Compound, Symmetry, System, Theory, Remark, Result, measured
CaSc2S4, "Pnma, orthorhombic", electrons, HSE06+SOC, -, Seebeck coefficient at 300 K (doping 1e+18 per cm³) -452 μV/K; Seebeck coefficient at 300 K (doping 1e+19 per cm³) -258 μV/K; Seebeck coefficient at 300 K (doping 1e+20 per cm³) -96 μV/K; Seebeck coefficient at 300 K (doping 1e+21 per cm³) -35 μV/K, -
Cr2RhN, "P-6m2, hexagonal", -, r²SCAN+SOC, -, "orbital moments (spins along a, Cr) -0.011 μB", -
ordered Ge0.5Sn0.5S1.5Te0.5, "P3m1, trigonal", (0001)-plane biaxial strain: -1.5%, DFT-LDA, -, "density of states within about 0.2 eV of the Fermi level 0.370 states/eV per atom; mean in-plane stress, positive in tension -1.341 GPa", -
Mg2SiO4, Fddd, -, r²SCAN, -, field gradient Vzz (Mg) -3.07 ×10²¹ V/m²; field gradient's asymmetry (Mg) 0.06; quadrupole coupling size (Mg) 14.8 MHz; highest NQR line (Mg) 4.43 MHz; field gradient Vzz (Si) 2.00 ×10²¹ V/m²; field gradient's asymmetry (Si) 0.99, "Mg2SiO4 (Pnma): quadrupole coupling 4.996 MHz (for Mg, for ²⁵Mg, the larger of two sites' couplings, by nuclear magnetic resonance, on a single crystal)"
ordered Hg0.5Zn0.5S, "Cm, monoclinic", "Fe atom occupying a Zn lattice site (FeZn), position 2a, x/a = 0.49, y/b = 0, z/c = 0.48", r²SCAN with HSE06 band edges, further charges may be stable, transition level above valence band (+1/0) 0.94 eV; transition level below conduction band (+1/0) 0.58 eV, -
RbAgCuTaTe4, Ama2, -, r²SCAN, -, volume 34 Å³ per atom, -
Ba2Si5N8, "Pmn2_1, orthorhombic", N interstitial (N_i), r²SCAN with HSE06 band edges, -, unpaired electrons (charge +1) 0.00; unpaired electrons (charge 0) 1; unpaired electrons (charge -1) 0.00; unpaired electrons (charge -3) 0.00, -
LiFeAlF6, P42nm, -, r²SCAN+U, -, "electrons per atom (filled shells, Fe 3d) 6.1; band centre from the valence band top (filled shells, Fe 3d) -3.22 eV; electrons per atom (filled shells, Al 3p) 0.5; band centre from the valence band top (filled shells, Al 3p) -6.70 eV; electrons per atom (filled shells, F 2p) 5.7; band centre from the valence band top (filled shells, F 2p) -5.38 eV", -